Researchers measured Tl2NaRhF6 (Fm-3m, 40 atoms per cell) and found that its unit cell volume is 619.8 Å³.

Researchers measured AmO2 (fluorite, Fm-3m, Z = 4, 298 K) and found that its unit cell volume is 155.3 Å³.